formula	symmetry	system	theory	remark	result	experimental value
TiB	Pnma	uniaxial [100] strain of +4.5%	PBEsol	-	volume 11 Å³/atom	unstrained TiB (Pnma): volume = 10.67 Å³/atom (diffraction)
Lu4Zr3O12	P1	-	r2SCAN	signs depend on the cell's orientation	Pockels coefficient (r53) -0.11 pm/V; Pockels coefficient (r31) -0.11 pm/V; Pockels coefficient (r23) -0.10 pm/V; Pockels coefficient (r41) 0.08 pm/V; Pockels coefficient (r63) 0.06 pm/V; Pockels coefficient (r42) 0.01 pm/V	-